Bi₂SeTe₂ in P2₁/m
functional: MS1
average volume per atom: 33.3 Å³ per atom

Se₂Ti in Fd3̄m
functional: r2SCAN+rVV10
average volume per atom: 22.1 Å³ per atom
lab value: Se2Ti (P-3m1): volume 21.80 Å³/atom (diffraction)

Na2ScCl5 in P4/mmm
functional: r2SCAN+D3(BJ)-ATM+SOC
average volume per atom: 28.8 Å³ per atom

Ce2O2(CN2) in P63/mmc
functional: DFT-r2SCAN
average volume per atom: 16.0 Å³ per atom